Calculated properties

hcp hafnium (No. 194) was studied in DFT-r2SCAN (remark: without LO-TO splitting), where its top optical phonon equals 93 cm-1.
orthorhombic Ga₂AlPBi₂ (No. 44) was studied in PET-OMAD-S (machine-learned potential) (remark: without LO-TO splitting), where its top optical phonon equals 359 cm-1.
Within DFT-r2SCAN, tetragonal GaInCu₂S₄ (No. 82) (uniaxial [110] strain of +0.75%) (remark: without LO-TO splitting) is found to have a top optical phonon of 340 cm-1.
Within DFT-r2SCAN, Aurivillius-phase barium bismuth niobate (remark: has imaginary modes; without LO-TO splitting) is found to have a top optical phonon of 795 cm-1.
hexagonal ordered ScTe₀.₅S₀.₅ (No. 194) was studied in DFT-PBEsol (remark: without LO-TO splitting), where its top optical phonon equals 356 cm-1.
Within PET-OMat-S (machine-learned potential), trigonal Al₂In₄PSb₅ (No. 156) (remark: without LO-TO splitting) is found to have a top optical phonon of 309 cm-1.
ZrNi5 (Cmmm) was studied in DFT-HSE06 (remark: without LO-TO splitting), where its top optical phonon equals 256 cm-1.
rhombohedral cobalt metastannate (No. 161) was studied in r²SCAN+U (remark: without LO-TO splitting), where its top optical phonon equals 695 cm-1.
tetragonal CuRbO (No. 139) was studied in DFT-r2SCAN (remark: without LO-TO splitting), where its top optical phonon equals 606 cm-1.
orthorhombic HfNi₄Si₃ (No. 35) was studied in DFT-PBEsol (remark: without LO-TO splitting), where its top optical phonon equals 389 cm-1.
Within r²SCAN+U, triclinic CrSO₄F (No. 2) (remark: without LO-TO splitting) is found to have a top optical phonon of 1195 cm-1.
trigonal Sn₂SrGe₂ (No. 164) was studied in DFT-HSE06 (remark: without LO-TO splitting), where its top optical phonon equals 178 cm-1.
Within DFT-PBEsol, ZnWO4 (I41/a) (remark: without LO-TO splitting) is found to have a top optical phonon of 872 cm-1. Measurements on ZnWO4 (wolframite, monoclinic, P2/c) find a highest zone-centre phonon of 908 cm⁻¹ (powder, 300 K, Raman scattering).
Within PET-OMat-S (machine-learned potential), WCo (Pmma) (remark: without LO-TO splitting) is found to have a top optical phonon of 246 cm-1.
orthorhombic AgPd₂Sr₂ (No. 71) was studied in HSE03 (remark: without LO-TO splitting), where its top optical phonon equals 148 cm-1.
Within rVV10, NpO2F2 (R-3m) (+3% uniaxial strain along [11-20]) (remark: without LO-TO splitting) is found to have a top optical phonon of 915 cm-1.
Within MACE-MPA-0 (machine-learned potential), tetragonal ScPrOS₂ (No. 129) (remark: without LO-TO splitting) is found to have a top optical phonon of 548 cm-1.
Within PET-OMat-S (machine-learned potential), MgSn2Se3 (Immm) (remark: without LO-TO splitting) is found to have a top optical phonon of 202 cm-1.
monoclinic AlGa₅N₄As₂ (No. 8) was studied in PET-OMat-S (machine-learned potential) (remark: without LO-TO splitting), where its top optical phonon equals 629 cm-1.
cubic Ir₇Fe (No. 225) (under an applied pressure of 10 GPa) was studied in DFT-PBEsol (remark: not the ground state; without LO-TO splitting), where its top optical phonon equals 229 cm-1.
CaMg2Se3 (Immm) was studied in PET-OMAD-S (machine-learned potential) (remark: without LO-TO splitting), where its top optical phonon equals 248 cm-1.
Within DFT-r2SCAN, tetragonal ordered PbS₀.₅Se₀.₅ (No. 122) (remark: without LO-TO splitting) is found to have a top optical phonon of 189 cm-1.
Within DFT-r2SCAN, CsLi5Bi2 (P3m1) (remark: without LO-TO splitting) is found to have a top optical phonon of 429 cm-1.
Within PET-OMAD-S (machine-learned potential), hexagonal AlTi₅C₂ (No. 187) (remark: without LO-TO splitting) is found to have a top optical phonon of 650 cm-1.